Q: What does r2SCAN and r2SCAN+rVV10 give for BaLaAgS3 (Cmcm)?
A: The low-frequency dielectric constant is 14.6.

Q: What does DFT-r2SCAN give for Ca3CdS4 (P4/mmm)?
A: The NN Ca–S separation is 2.76 angstrom and the NN Cd–S separation is 2.76 angstrom.

Task: estimate the DFT-PBEsol result for Hf3ZrGe4Sb4 (I4mm) (at 3 GPa) (remark: without LO-TO splitting).
Answer: maximum zone-center phonon frequency (no LO-TO splitting) 236 1/cm

Task: estimate the r2SCAN+rVV10 result for WTe2 on Mo0.75W0.25Te2.
Answer: interlayer binding energy 17.2 meV/Å², interlayer spacing 3.90 angstrom and interface dipole energy -0.0302 eV

Q: What does DFT-r2SCAN give for WCo5Ga4 (P4/mmm)?
A: The C11 is 278 GPa, the C12 is 105 GPa, the C13 is 155 GPa, the C33 is 245 GPa, the C44 is 135 GPa and the C66 is 119 GPa.

Task: estimate the DFT-PBEsol result for SnSO3 (P21/m).
Answer: formation energy per atom -1.30 eV/atom

Q: What does DFT-r2SCAN give for Ni5Pt2Cu (I4/mmm)?
A: The plasma energy ħω_p is 5.62 eV, the RMS Fermi velocity is 3.50 ×10⁵ m/s, the resistivity–mean free path product (ρλ) is 7.52 ×10⁻¹⁶ Ω m², the minimum plasma energy ħω_p is 5.13 eV, the Drude plasma energy (maximum over directions) is 5.85 eV and the resistivity scaling figure of merit ρλ for the best axis is 6.98 ×10⁻¹⁶ Ω m².

Q: What does r2SCAN+rVV10 give for CaBi3 (P-1)?
A: The density of electronic states at εF is 0.29 per eV per atom.

Task: estimate the DFT-HSE06 result for N_S in La4Bi2S9 (Pnma) (Wyck. 4c, x/a = 0.44, y/b = 0.25, z/c = 0.21).
Answer: (+1/−1) defect level above the top of the valence band 0.72 eV and (+1/−1) defect level below the bottom of the conduction band 0.98 eV

Q: What does r2SCAN+rVV10 give for Ba2CuZrS5 (Cmc21)?
A: The plasma energy ħω_p is 1.56 eV, the RMS Fermi velocity is 2.34 ×10⁵ m/s, the resistivity–mean free path product (ρλ) is 50.0 ×10⁻¹⁶ Ω m², the minimum plasma energy ħω_p is 0.37 eV, the Drude plasma energy (maximum over directions) is 2.36 eV and the resistivity scaling figure of merit ρλ for the best axis is 23.2 ×10⁻¹⁶ Ω m².

Q: What does DFT-r2SCAN give for Mg3MnRh4 (Pmmm)?
A: The density of electronic states at εF is 0.50 per eV per atom.

Task: estimate the HSE06+SOC result for valence-band holes in tritin tetraoxide (P42/mbc).
Answer: Seebeck coefficient S at T = 600 K and doping concentration 1e+18 cm⁻³ 715 uV/K, Seebeck coefficient S at T = 600 K and doping concentration 1e+19 cm⁻³ 517 uV/K, Seebeck coefficient S at T = 600 K and doping concentration 1e+20 cm⁻³ 320 uV/K and Seebeck coefficient S at T = 600 K and doping concentration 1e+21 cm⁻³ 134 uV/K

Task: estimate the DFT-PBEsol result for Cs2PoBrCl5 (I4mm) (+1% biaxial strain in the (100) plane) (remark: without LO-TO splitting).
Answer: maximum zone-center phonon frequency (no LO-TO splitting) 272 1/cm

Task: estimate the r2SCAN+rVV10 with HSE06 band edges result for indium phosphide (111)A on RbErS2(0001), coincidence cell 3 (remark: 4f levels left out).
Answer: barrier height for holes going from InP to RbErS2 -1.02 eV and barrier height for electrons going from RbErS2 to InP -2.80 eV

Task: estimate the DFT-r2SCAN result for Mg4NiIn (Immm).
Answer: ħω_p (intraband, unscreened) 4.53 eV, lowest bare plasma energy over all polarisations 4.02 eV, lowest-energy plasmon 11.64 eV, −Re(ε)/Im(ε) at a wavelength of 633 nm 0.79, solar absorptance of an opaque sample 26 % and visible light transmission (VLT) through a 10 nm film 16 %

Q: What does an optimally tuned hybrid with spin-orbit coupling give for Sr3SiO (Pnma)?
A: The computed energy gap is 0.72 eV.
Experiment gives it an optical gap of 0.84 eV (from a Tauc plot for a direct gap, at room temperature, by diffuse reflectance, on a pressed powder).

Task: estimate the r2SCAN+rVV10 result for Ba2ZnS3 (Pnma) (for T = 300 K).
Answer: ω at 50% κph accumulation 37 1/cm and ω at 90% κph accumulation 87 1/cm

Task: estimate the r2SCAN+U result for the (0001) surface of NiAs2O6 (P-31m).
Answer: surface formation energy 0.94 J m⁻²

Task: estimate the revPBE+D3 result for C15 LuRh2 (Fd-3m).
Answer: net spin moment 0.00 μB/atom

Task: estimate the r2SCAN+rVV10 result for a (10-1)-oriented Sr6Bi2PN surface (P21/c) (terminated by Sr over Sr and Sr, from the bulk band edges).
Answer: surface electron affinity (EA) 1.37 eV

Q: What does r2SCAN with HSE06 band edges give for V_Ga in luzonite-type InGa3N4 (equilibrated with the crystal's decomposition phases) (remark: further charges may be stable)?
A: The energy of defect formation with the Fermi level at the gap centre is 6.00 eV.

Task: estimate the r2SCAN+rVV10 result for LaZrAs (P4/nmm).
Answer: relative change in magnetic moment per unit volumetric strain, (dM/M)/(dV/V) 1.15 and bulk modulus −V(∂P/∂V) 78.7 GPa

Q: What does DFT-r2SCAN give for Th2TaVN6 (P21/c)?
A: The formation energy per atom is -1.55 eV/atom.

Task: estimate the DFT-r2SCAN result for CaNiPdAs2 (I-4m2).
Answer: volume-normalised absorption cross-section of a small spherical particle in water over 400–700 nm 21 μm²/μm³ and volume-normalised absorption cross-section of a small spherical particle in water over 700–1350 nm 8.5 μm²/μm³

Q: What does DFT-r2SCAN give for Y2CoNi3As4 (P-4m2)?
A: The electron occupation of the 4s subshell per arsenic atom is 1.6, the normalized first moment of the occupied As 4s projected density of states about EF is -12.16 eV, the electron occupation of the 4p subshell per arsenic atom is 3.8 and the normalized first moment of the occupied As 4p projected density of states about EF is -4.66 eV.

Task: estimate the DFT-r2SCAN result for normal spinel dimagnesium titanate.
Answer: me* 9.40 m_0

Task: estimate the DFT-r2SCAN result for Nb5AlP2 (I4/mcm).
Answer: ωp 4.0 eV, RMS Fermi speed 0.46 ×10⁶ m/s, total DOS at the Fermi level (both spins) 0.47 per eV per atom, electron–phonon mass-enhancement parameter λ 0.50, electron–phonon transport coupling constant λtr 0.49 and median phonon energy weighted by α_tr²F(ω)/ω 22 meV

Task: estimate the DFT-r2SCAN result for Sr2Ca6Ru (Fm-3m).
Answer: wavelength at the reflectance minimum 480 nm and R at the reflectance dip 56 %

Task: estimate the DFT-r2SCAN result for Ag2HgGeSeS3 (Cm).
Answer: C11 89.7 GPa, C12 33.5 GPa, C13 50.6 GPa, C22 70.7 GPa, C23 43.0 GPa and C33 67.8 GPa

Task: estimate the DFT-HSE06 result for Tl3LaO6 (Ia-3).
Answer: computed energy gap 1.33 eV

Task: estimate the r2SCAN+SOC result for valence-band holes in KHC3O2 (P21/c) (remark: The holes are so heavy that they may hop rather than move in bands, which the calculation assumes).
Answer: Seebeck coefficient S at T = 900 K and doping concentration 1e+18 cm⁻³ 819 uV/K, Seebeck coefficient S at T = 900 K and doping concentration 1e+19 cm⁻³ 621 uV/K, Seebeck coefficient S at T = 900 K and doping concentration 1e+20 cm⁻³ 422 uV/K and Seebeck coefficient S at T = 900 K and doping concentration 1e+21 cm⁻³ 217 uV/K

Task: estimate the DFT-r2SCAN result for SrMgBe2F8 (C2/m).
Answer: cell volume per atom 12.4 Å³ per atom